First-principles data

LaCu2Ga5 (space group Immm, orthorhombic) by r²SCAN => ΔEf -0.4 eV/atom
BaTiSe3 (space group C2/m) by HSE06 => calculated Eg 0.0 eV [measured: BaTiSe3 (P31c): band gap 0.2 eV (lowest absorption edge in polarised infrared transmission)]
Na2GeO3 (sodium germanate) (space group Cmc2_1, orthorhombic) by r²SCAN => ε∞ 2.57, lattice contribution to the permittivity ε_latt 3.13, refractive index (RI) 1.60, birefringence Δn 0.023, optical reflectivity at photon energies below Eg 0.054, αe 6.77 Å³ per formula unit [measured: refractive index 1.59 (orthorhombic, at 589 nm, single value)]
BaGd2Te4 (space group Pnma, orthorhombic) by r²SCAN+rVV10 => root-mean-square displacement of tellurium atoms along a at 298 K 0.108 Å, rms displacement of Te along the b axis at 298 K 0.101 Å, rms displacement of Te along c at 298 K 0.108 Å
pyrochlore Er2Mn2O7 by r²SCAN+U => root-mean-square displacement of Er along one axis at 0 K 0.032 Å, root-mean-square displacement of Mn along one axis at 0 K 0.033 Å, root-mean-square displacement of O along one axis at 0 K 0.051 Å
TeO3 (space group Pnma), electrons by r²SCAN with spin–orbit coupling => Seebeck coefficient (1e+18 cm⁻³ doping, 600 K) -529 μV/K, Seebeck coefficient (1e+19 cm⁻³ doping, 600 K) -333 μV/K, Seebeck coefficient (1e+20 cm⁻³ doping, 600 K) -153 μV/K, Seebeck coefficient (1e+21 cm⁻³ doping, 600 K) -48 μV/K
V2GaCl6 (space group C2/m, monoclinic) by r²SCAN+rVV10 (remark: doubtful) => hole conductivity effective mass (directional harmonic mean) 5.143 m₀
ordered WSe0.5S1.5 (space group Pm, monoclinic), free carriers (electrons) by r²SCAN with spin–orbit coupling (remark: The undoped crystal's own electrons and holes change the coefficient by 10 μV/K or more up to 10¹⁸ per cm³ at 900 K, and the second set's often at heavier doping and lower temperature too. Those values hang on the gap, and on giving electrons and holes the same relaxation time. r2SCAN usually makes a gap too narrow. HSE06 gives these bands a gap of 1.39 eV) => highest power factor normalised by the relaxation time at room temperature 18 ×10¹⁰ W/(m K² s), highest power factor normalised by the relaxation time at 600 K 53 ×10¹⁰ W/(m K² s), highest power factor normalised by the relaxation time at 900 K 87 ×10¹⁰ W/(m K² s)
NbSeBr3 (space group P2/c, monoclinic) by r²SCAN+rVV10 => average partial charge on niobium by Bader partitioning 1.74 e, average partial charge on selenium by Bader partitioning -0.22 e, average partial charge on bromine by Bader partitioning -0.51 e
C14H10Cl2Fe2O4Si (space group C2/c, monoclinic) by r²SCAN+rVV10 => Cl quadrupolar coupling constant CQ (absolute value) 34.7 MHz, highest pure quadrupole resonance frequency of chlorine 17.4 MHz
cotunnite-type CaH2 (space group Pnma), Na on Ca's site by HSE06 => trap level Et − Ev (−/+) 1.46 eV, trap depth Ec − Et (−/+) 2.60 eV
Y6Bi3Sb2Te (space group C2/m, monoclinic) by r²SCAN+rVV10 => modulus of rigidity 39.9 GPa, elastic modulus (E) 98.9 GPa, Poisson coefficient 0.24, ρ 7.00 g/cm³, hydrostatic bulk modulus 63.6 GPa, A^U 1.1
Sr4CaMg5 (space group P4/mmm) by r²SCAN => reflectivity (450 nm) 58 %, reflectivity (550 nm) 61 %, reflectivity (633 nm) 55 %, reflectivity (650 nm) 54 %
Mn2CoB2 (space group Cmmm, orthorhombic) by r²SCAN => imaginary part of the dielectric constant due to interband transitions at 0.5 eV 50, imaginary part of the dielectric constant due to interband transitions at 0.75 eV 42, imaginary part of the dielectric constant due to interband transitions at 1 eV 36, imaginary part of the dielectric constant due to interband transitions at 1.25 eV 27, imaginary part of the dielectric constant due to interband transitions at 1.5 eV 22, imaginary part of the dielectric constant due to interband transitions at 2 eV 18
AgSb2As (space group P4mm, tetragonal) by r²SCAN => principal component of the electric field gradient at the silver site -0.19 ×10²¹ V/m², silver electric field gradient (EFG) asymmetry parameter 0.00, principal component of the electric field gradient at the arsenic site -0.94 ×10²¹ V/m², arsenic electric field gradient (EFG) asymmetry parameter 0.00, As quadrupolar coupling constant CQ (absolute value) 7.05 MHz, highest pure quadrupole resonance frequency of arsenic 3.52 MHz
CoTeSe2 (space group P2_1/m, monoclinic), at 300 K by r²SCAN+rVV10 => frequency at 50% cumulative lattice thermal conductivity 45 1/cm, frequency at 90% cumulative lattice thermal conductivity 144 1/cm
SrLa3Fe4O12 (space group Pm, monoclinic) by r²SCAN+U => average Bader volume of Sr 15.5 Å^3, average Bader volume of La 17.4 Å^3, average Bader volume of Fe 7.1 Å^3, average Bader volume of O 12.0 Å^3
Gd2GeO5 (space group P2_1/c, monoclinic) by r²SCAN => magnetization M 0.0 μB/atom
La2Pt3AlGe4 (space group P-4m2, tetragonal) by r²SCAN => Al quadrupolar coupling constant CQ (absolute value) 7.09 MHz, highest pure quadrupole resonance frequency of aluminum 2.13 MHz
Ga2O3 (gallium oxide) (space group P-3m1, trigonal) by r²SCAN+rVV10 => barrier height for layer gliding 9.13 meV/Å^2, interlayer sliding barrier (at the harder gap if there are two) 10.16 meV/Å^2
monoclinic WO3 (space group P21/c) by HSE06 (remark: doubtful: this method may have relaxed the cell to another structure than the given one) => softest optical mode frequency at q = 0 (negative if unstable) 37.00 1/cm
AlN (aluminum nitride), Li_Al-Y_Al by HSE06 (remark: the host may rearrange around Li_Al–Y_Al(+1)) => metastable trap level Et − Ev (0/+) 1.13 eV, metastable donor ionization energy (0/+) 4.47 eV
CoAuTe4 (space group C2/m) by r²SCAN+rVV10 => N_3d(EF) of Co in states/(eV·Co atom) 0.39, N_5d(EF) of Au in states/(eV·Au atom) 0.11, N_5s(EF) of Te in states/(eV·Te atom) 0.019, N_5p(EF) of Te in states/(eV·Te atom) 0.35
wurtzite beryllium oxide, Li_Be center by DD-RSH-CAM (remark: further charges may be stable) => trap level Et − Ev (0/+) 1.68 eV, donor ionization energy (0/+) 10.03 eV, acceptor ionization energy (−/0) 2.42 eV, trap depth Ec − Et (−/0) 9.29 eV
C8H8DyNO9 (space group P-1, triclinic) by HSE06 (remark: 4f levels left out) => calculated smallest direct band-gap energy Eg,dir 3.93 eV
Ti3CrC4 (space group Pm-3m, cubic) by r²SCAN => ΔEf -0.7 eV/atom
K2LiVO4 (space group C2/m, monoclinic), at 300 K by r²SCAN => lattice thermal conductivity at a grain size of 100 nm 1.1 W m⁻¹ K⁻¹, ρc_v 2.16 MJ/(m³ K)
RbLuO2 (space group R-3m), Lu on Rb's site, in the growth that favours it most by r²SCAN with HSE06 band edges => ΔHf (EF = E_VBM + Eg/2) 1.66 eV
TiVW14 (space group Cmmm, orthorhombic) by r²SCAN => principal component of the electric field gradient at the vanadium site -0.76 ×10²¹ V/m², vanadium electric field gradient (EFG) asymmetry parameter 0.73, V quadrupolar coupling constant CQ (absolute value) 0.957 MHz, highest pure quadrupole resonance frequency of vanadium 0.194 MHz
P63/mmc Ru(10-11) on C2/c Bi2Se3O10(110) by r²SCAN+rVV10 with HSE06 band edges (remark: this method failed a lab check: a barrier's change between two metals on one substrate) => ΦBn 1.71 eV, ΦBp 2.98 eV
U2MnC3 (space group Immm, orthorhombic) by r²SCAN => uranium 6d occupation number per atom 2.7, uranium 5f occupation number per atom 2.7, occupied U 5f band centre relative to EF -1.17 eV, manganese 3d occupation number per atom 5.5, occupied Mn 3d band centre relative to EF -2.80 eV, carbon 2p occupation number per atom 3.0
brannerite-type PuTi2O6 by r²SCAN => calculated Eg 1.1 eV